DFT results

Calculations on O<sub>6</sub>Sr<sub>3</sub>Ta (space group P2<sub>1</sub>/c) with HSE06 yield a calculated E<sub>g</sub>^dir of 0.35 eV.
Calculations on Li<sub>4</sub>S<sub>8</sub>Sn<sub>3</sub> (space group R-3m) with r²SCAN yield a calculated E<sub>g</sub>^dir of 1.35 eV and a calculated E<sub>g</sub> (with SOC) of 1.29 eV.
With HSE06, we obtain for K3Ac3NpO8 (space group R-3m) a calculated E<sub>g</sub>^dir of 2.91 eV.
Calculations on C4H12CuN10O2 (space group P21/c) with HSE06 yield a calculated E<sub>g</sub>^dir of 4.25 eV.
Calculations on Ca2MgPN (space group P4/mmm) with HSE06 yield a calculated E<sub>g</sub>^dir of 0.33 eV, a calculated E<sub>g</sub> (with SOC) of 0.33 eV and a calculated E<sub>g</sub>^dir (with SOC) of 0.33 eV.
Calculations on As<sub>3</sub>Ga<sub>5</sub>S<sub>3</sub> (space group Pna2<sub>1</sub>) with HSE06 yield a calculated E<sub>g</sub>^dir of 2.34 eV and a calculated E<sub>g</sub> (with SOC) of 2.29 eV.
With HSE06, we obtain for Br<sub>4</sub>LiSc (space group P2/m) a calculated E<sub>g</sub>^dir of 3.63 eV, a calculated E<sub>g</sub> (with SOC) of 3.46 eV and a calculated E<sub>g</sub>^dir (with SOC) of 3.46 eV.
Calculations on Al<sub>3</sub>Cl<sub>12</sub>Dy (space group P3<sub>1</sub>12) with HSE06 (remark: 4f levels left out) yield a calculated E<sub>g</sub>^dir of 5.70 eV.
With HSE06, we obtain for Ga4SnTe9 (space group P4) a calculated E<sub>g</sub>^dir of 1.41 eV.
With HSE06, we obtain for Hf<sub>3</sub>Lu<sub>4</sub>O<sub>12</sub> (space group P-1) a calculated E<sub>g</sub>^dir of 6.14 eV and a calculated E<sub>g</sub> (with SOC) of 6.12 eV.
With HSE06, we obtain for hexagonal O<sub>2</sub>SY<sub>2</sub> a calculated E<sub>g</sub>^dir of 4.39 eV and a calculated E<sub>g</sub> (with SOC) of 4.11 eV. Experimentally, it has a band gap of 4.8 eV.
Calculations on In<sub>7</sub>Se<sub>10</sub> (space group R32) with HSE06 yield a calculated E<sub>g</sub>^dir of 2.01 eV and a calculated E<sub>g</sub> (with SOC) of 1.95 eV.
Calculations on Li<sub>3</sub>NbS<sub>4</sub> (space group P-43m) with HSE06 yield a calculated E<sub>g</sub>^dir of 4.13 eV, a calculated E<sub>g</sub> (with SOC) of 3.83 eV, a density of 1.79 g/cm3 and an energy above the convex hull of competing phases of 31 meV per atom. In experiments on Li3NbS4 (rock salt), the density is 2.92 g/cm³ (powder, mechanochemically prepared, may contain amorphous phase, gas pycnometry).
Calculations on Fe<sub>3</sub>O<sub>13</sub>P<sub>3</sub>Zn (space group P2<sub>1</sub>/m) with HSE06 yield a calculated E<sub>g</sub>^dir of 3.51 eV.
With HSE06, we obtain for C<sub>13</sub>H<sub>13</sub>CuN<sub>3</sub>O<sub>3</sub> (space group P2<sub>1</sub>) a calculated E<sub>g</sub>^dir of 3.02 eV.
With HSE06, we obtain for AgCl<sub>6</sub>CsMn (space group P312) a calculated E<sub>g</sub>^dir of 0.64 eV.
Calculations on cubic pyrochlore AgO<sub>3</sub>Sb with HSE06 yield a calculated E<sub>g</sub>^dir of 2.12 eV and a calculated E<sub>g</sub> (with SOC) of 2.00 eV. In experiments on AgO3Sb (Fd-3m), the band gap is 2.3 eV (powder, spectroscopic ellipsometry) and the optical gap is 2.3 eV (at room temperature, by spectroscopic ellipsometry, on a polished pressed pellet).
Calculations on BaGeSe<sub>2</sub> (space group Pmc2<sub>1</sub>) with HSE06 yield a calculated E<sub>g</sub>^dir of 1.37 eV and a calculated E<sub>g</sub> (with SOC) of 1.25 eV.
Calculations on Br<sub>6</sub>PaSn (space group C2/m) with HSE06 yield a calculated E<sub>g</sub>^dir of 3.10 eV.
Calculations on Na3Mg2US6 (space group C2/m) with HSE06 yield a calculated E<sub>g</sub>^dir of 2.98 eV.
With r2SCAN+rVV10, we obtain for Nb<sub>2</sub>O<sub>7</sub>Zr (space group P2<sub>1</sub>/c) a calculated E<sub>g</sub>^dir of 3.22 eV.
Calculations on PaPb<sub>2</sub>Rb<sub>3</sub>S<sub>6</sub> (space group C2/m) with HSE06 yield a calculated E<sub>g</sub>^dir of 2.79 eV, a calculated E<sub>g</sub> (with SOC) of 2.57 eV and a calculated E<sub>g</sub>^dir (with SOC) of 2.65 eV.
Calculations on Ba2LaSi2O2N2F5 (space group I-4) with r²SCAN yield a calculated E<sub>g</sub>^dir of 1.92 eV.
With HSE06, we obtain for O<sub>5</sub>V<sub>2</sub> (space group P-1) a calculated E<sub>g</sub>^dir of 3.54 eV and a calculated E<sub>g</sub> (with SOC) of 3.44 eV. Experiment gives O5V2 (Pmmn) a smallest direct gap of 2.3 eV (powder, diffuse reflectance) and a band gap of 2.3 eV.
With r2SCAN+rVV10, we obtain for C<sub>6</sub>H<sub>5</sub>FN<sub>2</sub>O<sub>4</sub> (space group Pc) a calculated E<sub>g</sub>^dir of 3.74 eV.
With HSE06, we obtain for Ge<sub>2</sub>O<sub>8</sub>PaTb (space group I-4m2) (remark: 4f levels left out) a calculated E<sub>g</sub>^dir of 4.98 eV, a calculated E<sub>g</sub> (with SOC) of 4.55 eV and a calculated E<sub>g</sub>^dir (with SOC) of 4.58 eV.
Calculations on FeLiO<sub>2</sub> (space group Fd-3m) with HSE06 yield a calculated E<sub>g</sub>^dir of 2.81 eV, a density of 4.34 g/cm3 and an energy above the convex hull of competing phases of 35 meV per atom. In experiments on FeLiO2 (cubic, Fm-3m), the density is 4.368 g/cm³ (single crystal).
Calculations on Tutton salt Tl<sub>2</sub>Mn(SeO<sub>4</sub>)<sub>2</sub>·6H<sub>2</sub>O with r2SCAN+U yield a calculated E<sub>g</sub>^dir of 3.27 eV and a calculated E<sub>g</sub> (with SOC) of 3.12 eV.
With r2SCAN+rVV10, we obtain for Cu<sub>2</sub>U<sub>3</sub>O<sub>8</sub>(CO<sub>3</sub>)<sub>2</sub>(OH)<sub>2</sub>·4H<sub>2</sub>O (space group P-1) a calculated E<sub>g</sub>^dir of 1.70 eV and a calculated E<sub>g</sub> (with SOC) of 1.54 eV.
With HLE17, we obtain for Ba5Ta4O15 (space group P-3m1) (on the r2SCAN structure) a calculated E<sub>g</sub>^dir of 3.39 eV.
With HSE06, we obtain for SrCl2·2H2O (space group C2/c) a calculated E<sub>g</sub>^dir of 6.69 eV and a calculated E<sub>g</sub> (with SOC) of 6.68 eV.
With HSE06+D3, we obtain for AlCuTe<sub>2</sub> (space group I-42d) a calculated E<sub>g</sub>^dir of 2.26 eV, a calculated E<sub>g</sub> (with SOC) of 2.05 eV, a density of 5.46 g/cm3 and an energy above the convex hull of competing phases of -46 meV per atom. In experiments on it, the band gap is 2.06 eV (chalcopyrite, 300 K), the band gap is 2.06 eV and the density is 5.5 g/cm³ (chalcopyrite).